Simulation summary

orthorhombic SrAu₂SnS₄ in I222, orthorhombic
functional: SevenNet-l3i5 (machine-learned potential)
volume: 27.3 Å³/atom

Sc2PTe in P63/mmc
functional: r2SCAN
volume: 21.8 Å³/atom

tetragonal YZrZn₂ in P4/mmm, tetragonal
functional: HSE06
volume: 20.6 Å³/atom

tetragonal ordered AuIn₀.₅Al₁.₅ in P-4m2, tetragonal
functional: r2SCAN
volume: 19.4 Å³/atom

rhombohedral SmAgO₂ in R-3m, rhombohedral
functional: r2SCAN
volume: 17.8 Å³/atom

kotulskite (PdTe) in P63/mmc
functional: r2SCAN
volume: 21.8 Å³/atom
measured: volume 21.17 Å³/atom (diffraction)

monoclinic Y₂Mo₂C₃ in C2/m, monoclinic
functional: r2SCAN
volume: 14.9 Å³/atom

monoclinic Y₂CuGe₂O₈ in Cm, monoclinic
functional: r2SCAN
volume: 11.9 Å³/atom